Simulation summary

Q: What does the Hubbard-I limit (on PBEsol, with multiplets scaled to measurement) give for cubic SmAg₄In [No. 216]?
A: The f-ion oxidation state (Hubbard-I) is 3 and the Hubbard-I charge-transfer energy ΔCT (filled bands → f shell) is 0.5 eV.

Q: What does GGA-PBE give for orthorhombic TmSI [No. 59] (remark: 4f moments left out)?
A: The net magnetization is 0.00 μ_B/atom.

Q: What does r²SCAN give for hexagonal Na₂Pt₆Tl₅ [No. 191]?
A: The mass density is 14.19 g/cc, the energy above the lowest-energy combination of other phases is 37 meV per atom, the cohesive energy (E_coh) is 3.81 eV/atom and the total density of states (TDOS) at EF is 0.37 per eV per atom.

Task: estimate the r²SCAN result for orthorhombic palladium phosphide sulfide [No. 60] (remark: without LO-TO splitting).
Answer: highest phonon wavenumber at q = 0 (without LO–TO splitting) 479 cm^-1

Q: What does r²SCAN give for tetragonal LaLuAu₄Cd₂ [No. 123]?
A: The mass density is 12.76 g/cc, the cohesive energy (E_coh) is 3.69 eV/atom and the total density of states (TDOS) at EF is 0.56 per eV per atom.

Task: estimate the GGA-PBE result for tetragonal RhCuAl₂ [No. 123].
Answer: cell volume per atom 13.6 Å³/atom

Q: What does r²SCAN+U give for monoclinic Fe₃VO₆ [No. 12]?
A: The mass density is 4.77 g/cc, the energy above the lowest-energy combination of other phases is 73 meV per atom and the total density of states (TDOS) at EF is 0.11 per eV per atom.

Q: What does r²SCAN give for orthorhombic CoFeVO₄ [No. 74] (remark: the magnetic order is undecided)?
A: The largest local moment is 3.77 μB, the saturation magnetization is 0.00 T and the magnitude of the spin polarization at the Fermi level is 100 %.

Q: What does PBEsol+DMFT at 600 K with a fixed double counting give for Ni2VSn [I4/mmm] (double counting: fixed, kelvin: 600)?
A: The magnetic-ion PDOS normalized to the total DOS at the poorer DMFT gap edge (0 when the gap is absent or determined by a wide band) is 0.0 %.

Task: estimate the HSE06, with the vacuum from r²SCAN+rVV10 result for the (001) surface of Cu3Al2Se4Br [I-4m2].
Answer: surface IP (HSE06) 5.56 eV and depth of the HSE06 conduction band edge below the vacuum level at the most stable surface 3.53 eV

Task: estimate the r²SCAN result for hexagonal HgTiTe₂ [No. 194].
Answer: computed smallest valence-to-conduction band separation at the same k-point 0.37 eV and computed band-gap energy (incl. SOC) 0.00 eV

Q: What does r²SCAN+U+rVV10 give for triclinic K₃Cu₂V₃F₂₂ [No. 2]?
A: The mass density is 3.36 g/cc and the energy above the lowest-energy combination of other phases is 45 meV per atom.

Task: estimate the LDA (VWN)+SOC result for orthorhombic Al₂Ti [No. 71].
Answer: computed energy gap 0.00 eV

Task: estimate the vdW-DF result for trigonal HfTi₂N₃ [No. 164] (remark: doubtful: it includes the strain energy of another functional's geometry).
Answer: formation energy from the elements -1.87 eV/atom

Q: What does r²SCAN+rVV10 give for monoclinic K₂CoBr₄ [No. 11]?
A: The mass density is 3.41 g/cc, the energy above the lowest-energy combination of other phases is -8 meV per atom and the cohesive energy (E_coh) is 3.24 eV/atom.

Task: estimate the rev-vdW-DF2 result for monoclinic ScSCl [No. 11].
Answer: computed smallest valence-to-conduction band separation at the same k-point 2.54 eV

Q: What does PET-OMAD-S (machine-learned potential) give for tetragonal LuAg₂ [No. 139]?
A: The isotropic shear modulus μ (Hill approximation) is 34.70 GPa, the polycrystalline Young's modulus (Hill) is 92.15 GPa, the stiffness matrix element C11 is 109.0 GPa, the stiffness matrix element C12 is 85.26 GPa, the stiffness matrix element C13 is 67.53 GPa and the stiffness matrix element C33 is 146.8 GPa.

Q: What does r²SCAN give for orthorhombic titanium orthosilicate [No. 65]?
A: The mass density is 4.26 g/cc, the energy above the lowest-energy combination of other phases is 142 meV per atom and the cohesive energy (E_coh) is 6.48 eV/atom.

Task: estimate the HSE06+D3 result for trigonal CdAl₂PoTe₃ [No. 156].
Answer: cell volume per atom 30.7 Å³/atom

Q: What does HSE give for Na2SrZnSb2 [Pmc21]?
A: The computed energy gap is 0.60 eV.

Q: What does diffusion Monte Carlo on cohesion (with LDA's fixed nodes) give for Rb2SF6 [Pc]?
A: The DMC atomization energy per atom is 3.19 eV/atom.

Q: What does GGA-PBE give for cubic Laves phase HfZn₂ (+1.6% biaxial (001) strain at constant perpendicular cell length)?
A: The electronic DOS in a window of about ±0.2 eV centered on the Fermi energy is 1.132 states/eV per atom.

Q: What does r²SCAN give for monoclinic Th₂Mn₂Ge₂C [No. 12]?
A: The largest local moment is 2.86 μB, the saturation magnetization is 0.00 T, the magnitude of the spin polarization at the Fermi level is 0.0 % and the magnetic energy difference ΔE = E_other − EFM (lowest-energy other order) is -188 meV per magnetic atom.

Task: estimate the GGA-PBEsol result for trigonal CaCd₂P₂ [No. 164].
Answer: mass density 5.003 g/cc, mean nearest-neighbour distance 2.672 Å, lattice constant a 4.252 Å, lattice parameter c 6.928 Å and average distance from the P site to its 7 nearest neighbors 2.778 Å
As measured, it has a density of 4.87 g/cm³ (CaAl2Si2 type, X-ray density, X-ray diffraction) and a = 4.277, c = 7.031 Å (diffraction).